First-principles data

Formula  Symmetry  Functional  Calculated band gap [eV]  expt.
monoclinic Na2H(OH)  P21/m, #11  hybrid DFT (HSE06)  4.7  -
orthorhombic ScNbO4 (scandium orthoniobate)  Cmmm, #65  DFT-PBE  2.1  ScNbO4 (monoclinic wolframite-type, P2/c): band gap 4.8 eV (powder, UV-vis diffuse reflectance)
tetragonal Li4Cu2Te3  I4/mmm, #139  DFT-PBE  1.4  -
anti-CdCl2-type Cs2O  R-3m  DD-RSH-CAM with spin-orbit coupling  3.4  band gap 1.65 eV (powder, 4.2 K, optical absorption)